{"formula": "tetragonal YTi2N3", "sg": "I4/mmm", "case": "+2% biaxial strain in the (001) plane, other dimensions held", "xc": "TM", "remark": "doubtful: the average over energy may be far from the value at the Fermi level itself, and can even change the other way", "N(E) within ~0.2 eV of EF [states/eV per atom]": 0.420}
{"formula": "1T-platinum diselenide", "sg": "P-3m1", "case": "Se(3d) photoemission peak, reference: 2H-NbSe2, in space group 194", "xc": "r2SCAN meta-GGA", "electron binding energy with the Fermi level taken as zero [eV]": 54.36, "core-level ΔEb [eV]": 1.26, "initial-state BE shift [eV]": 1.41, "final-state screening contribution to the chemical shift [eV]": -0.15}
{"formula": "tetragonal Sr3Zn", "sg": "P4/mmm", "xc": "r2SCAN meta-GGA", "ΔEf [eV/atom]": -0.08}
{"formula": "monoclinic PbPuV2O8", "sg": "C2/m", "xc": "r2SCAN meta-GGA", "Pu-site μ_spin magnitude (incl. SOC) [Bohr magnetons]": 3.34, "total ms (with SOC) [μB per formula unit]": 3.84}
{"formula": "R-3m AgScO2(11-20) on top of P63/mmc MoTe2(0001), fit 2", "xc": "r2SCAN+rVV10 with HSE06 band edges", "Ev(AgScO2) - Ev(MoTe2) [eV]": -0.453, "Ec(AgScO2) - Ec(MoTe2) [eV]": 1.86}
{"formula": "chalcopyrite magnesium silicon nitride", "measured": "MgSiN2 (wurtzite-derived orthorhombic, Pna21): highest zone-centre phonon 1026 cm⁻¹ (powder, Raman)", "xc": "r2SCAN meta-GGA", "remark": "without LO-TO splitting", "highest-frequency Γ mode without LO–TO splitting [cm⁻¹]": 887}
{"formula": "orthorhombic K2PdBrCl3", "sg": "Amm2", "xc": "r2SCAN+rVV10", "nearest-neighbour Pd–Cl distance [Å]": 2.32, "nearest-neighbour Pd–Br distance [Å]": 2.44, "nearest-neighbour K–Cl distance [Å]": 3.18}
{"formula": "monoclinic Sr4BiAsI2", "sg": "P2/m", "xc": "r2SCAN shifted to the HSE06 gap with spin–orbit coupling", "static index of refraction (electronic only)": 2.47, "ε∞": 6.13, "n at 589 nm": 2.80, "long-wavelength birefringence": 0.043, "birefringence at 589 nm": 0.199, "direct-transition absorption onset at α = 1 × 10⁴ cm⁻¹ [eV]": 1.51}
{"formula": "wurtz-stannite Cu2FeSiS4", "xc": "r2SCAN meta-GGA", "relative change in cell parameter a (%) for a relative volume change of 1%": 0.34, "relative change in lattice constant b (%) for a volume expansion of 1%": 0.38, "percent c-axis strain at 1% volumetric strain": 0.29}
{"formula": "triclinic CuC4N10H10Cl2", "sg": "P-1", "xc": "r2SCAN+rVV10", "G [GPa]": 12.1, "Young's modulus (Y) [GPa]": 30.3, "Poisson's ratio (μ)": 0.25, "D_calc [g/cm³]": 2.07, "hydrostatic bulk modulus [GPa]": 19.5, "AU": 2.1}
{"formula": "rhombohedral K3In3RuO8", "sg": "R-3m", "xc": "r2SCAN meta-GGA", "total magnetic moment per atom [μ_B/atom]": 0.13}
{"formula": "orthorhombic CaO2 (calcium peroxide)", "sg": "Cmcm", "measured": "CaO2 (I4/mmm): density 3.23 g/cm³", "xc": "r2SCAN meta-GGA", "distance to the convex hull [meV atom⁻¹]": 68, "cohesion energy [eV/atom]": 4.68, "D_calc [g/cm³]": 2.85}
{"formula": "tetragonal MoNiCuAl", "sg": "P4mm", "case": "+1% biaxial strain in the (100) plane", "xc": "GGA-PBEsol", "atomic volume [Å^3/atom]": 12.7}
{"formula": "orthorhombic V3CAs", "sg": "Cmcm", "measured": "volume 12.21 Å³/atom (diffraction)", "xc": "GGA-PBEsol", "atomic volume [Å^3/atom]": 11.7}
{"formula": "Fe3Co5", "sg": "P4/mmm", "xc": "r2SCAN meta-GGA", "total magnetic moment per atom [μ_B/atom]": 2.26}
{"formula": "ErSi", "sg": "Cmcm", "xc": "r2SCAN meta-GGA", "interband part of Im ε(ω) at a photon energy of 0.5 eV": 9.9, "interband part of Im ε(ω) at a photon energy of 0.75 eV": 20, "interband part of Im ε(ω) at a photon energy of 1 eV": 19, "interband part of Im ε(ω) at a photon energy of 1.25 eV": 15, "interband part of Im ε(ω) at a photon energy of 1.5 eV": 12, "interband part of Im ε(ω) at a photon energy of 2 eV": 14}
{"formula": "monoclinic C16H17NO4", "sg": "P21", "xc": "r2SCAN+rVV10", "occupation n_2p per C atom": 2.8, "VBM-referenced center of mass of the occupied C 2p partial DOS [eV]": -4.56, "occupation n_1s per H atom": 0.7, "VBM-referenced center of mass of the occupied H 1s partial DOS [eV]": -5.22, "occupation n_2p per O atom": 4.6, "VBM-referenced center of mass of the occupied O 2p partial DOS [eV]": -3.47}
{"formula": "hexagonal W5B21", "sg": "P63/m", "xc": "r2SCAN+D3", "ΔEf [eV/atom]": -0.24}
{"formula": "trigonal RbHf6Ti9C12O6", "sg": "P-31m", "xc": "r2SCAN meta-GGA", "G [GPa]": 61, "Young's modulus (Y) [GPa]": 154}
{"formula": "triclinic Pd4PtAg5", "sg": "P-1", "xc": "r2SCAN meta-GGA", "Fermi-level DOS projected onto Pd 4d orbitals (per eV per Pd atom)": 0.69, "Fermi-level DOS projected onto Pt 5d orbitals (per eV per Pt atom)": 0.89, "Fermi-level DOS projected onto Ag 4d orbitals (per eV per Ag atom)": 0.060}
{"formula": "ZnBeBPN4", "sg": "I-4", "xc": "r2SCAN meta-GGA", "G [GPa]": 184, "Young's modulus (Y) [GPa]": 445}
{"formula": "orthorhombic ScMgCo", "sg": "Cmcm", "xc": "r2SCAN meta-GGA", "interband part of Im ε(ω) at a photon energy of 0.5 eV": 37, "interband part of Im ε(ω) at a photon energy of 0.75 eV": 26, "interband part of Im ε(ω) at a photon energy of 1 eV": 30, "interband part of Im ε(ω) at a photon energy of 1.25 eV": 34, "interband part of Im ε(ω) at a photon energy of 1.5 eV": 30, "interband part of Im ε(ω) at a photon energy of 2 eV": 20}
{"formula": "orthorhombic Ca2CuSi", "sg": "Amm2", "case": "on the lattice of Ca2IrSi", "xc": "OFR2", "N(E) within ~0.2 eV of EF [states/eV per atom]": 0.709, "mean Fermi speed [10⁵ m/s]": 3.412}
{"formula": "orthorhombic BaCu2Ga5", "sg": "Immm", "case": "(010) surface plane, 17.7 Å film", "xc": "HSE06 hybrid DFT", "remark": "doubtful: it includes the strain energy of another functional's geometry", "surface energy [J/m2]": 0.92}